Calculated properties

Within r2SCAN+rVV10, Zn2Sn2Sb3P (space group C2) is found to have a ρ of 5.54 g/cm3, an energy relative to competing phases of 21 meV atom⁻¹ and a cohesive energy of 2.89 eV/atom.
Mo2NbGe2 (space group #127) was studied in r2SCAN, where its ρ equals 9.073 g/cm3, its nearest-neighbor distance averaged over all atoms equals 2.611 Å, its length of lattice vector a equals 6.945 Å, its length of lattice vector c equals 3.264 Å and its average nearest-neighbor distance at the 6-coordinate Mo site equals 2.611 Å.
Free carriers (electrons) in Bi2S6O21 (space group #2) was studied in HSE06 with spin–orbit coupling (remark: The electrons are so heavy that they may hop rather than move in bands, which the calculation assumes), where its (S²σ/τ)_max at T = 300 K equals 3.5 ×10¹⁰ W/(m K² s), its (S²σ/τ)_max at T = 600 K equals 2.9 ×10¹⁰ W/(m K² s) and its (S²σ/τ)_max at T = 900 K equals 2.4 ×10¹⁰ W/(m K² s).
TiMoC2 (space group #166) was studied in r2SCAN, where its optical absorption per unit volume of a small spherical particle in water between 400 and 700 nm equals 12 μm²/μm³ and its optical absorption per unit volume of a small spherical particle in water between 700 and 1350 nm equals 5.7 μm²/μm³.
Within PBEsol, TiZn2Si (space group #123) (under biaxial strain of +2% in the (001) plane) is found to have a lowest optical phonon frequency at Γ (imaginary shown as negative) of 149.8 cm⁻¹.
Within r2SCAN, Ba2Ag5Zn4 (space group #12) is found to have an interband imaginary permittivity ε″ at 3 eV of 6.2 and an interband imaginary permittivity ε″ at 5 eV of 3.6.
CuF3 (space group #167) (T/K = 300) was studied in r2SCAN, where its phononic part of the thermal conductivity for heat flow along the crystallographic a axis equals 12 W/(m·K), its lattice thermal conductivity along [010] equals 12 W/(m·K) and its c-axis lattice thermal conductivity equals 21 W/(m·K).
La6Zn3Al (space group #11) was studied in r2SCAN, where its Bader volume averaged over La sites equals 27.5 Å^3, its Bader volume averaged over Zn sites equals 28.4 Å^3 and its Bader volume averaged over Al sites equals 33.8 Å^3.
Within HISS, Cu4AlGaS6 (space group #8) (under biaxial strain of +1.2% in the (001) plane) is found to have a D(E) averaged from about 0.4 eV below to about 0.4 eV above EF of 0.331 states/eV per atom, a strain-induced change in total energy of 2.000 meV atom⁻¹ and an average of the two in-plane principal stresses (tension taken as positive) of 1.574 GPa.
MgIn2O4 (space group #8) was studied in r2SCAN, where its splitting of the top two valence bands equals 0.02 eV.
Within HSE06, Ag2AlBSe4 (space group #82) is found to have a length of lattice vector a of 5.869 Å, a length of lattice vector c of 10.16 Å, a ρ of 5.404 g/cm3 and a nearest-neighbor distance averaged over all atoms of 2.263 Å.
Ra2MgReO6 (space group #225) was studied in r2SCAN, where its site-resolved magnetic moment (Re) equals 0.48 μB.
Within PET-OMat-S (machine-learned potential), NaCuF6 (space group R-3m) (at 1.5 GPa) (remark: without LO-TO splitting) is found to have a highest phonon wavenumber at q = 0 (without LO–TO splitting) of 592 cm⁻¹.
MoPt2 (space group #71) was studied in rev-vdW-DF2, where its atomic volume equals 15 Å^3/atom. In the lab, it shows a volume of 15.06 Å³/atom (diffraction).
Sr3Fe2ScO9 (space group #164) was studied in r2SCAN+U, where its real part of the dielectric constant at a wavelength of 633 nm equals 3.8 and its optical dielectric constant (imaginary part, 633 nm) equals 3.8.
ScZrB4 (space group #191) was studied in r2SCAN, where its g(EF) equals 0.24 per eV per atom.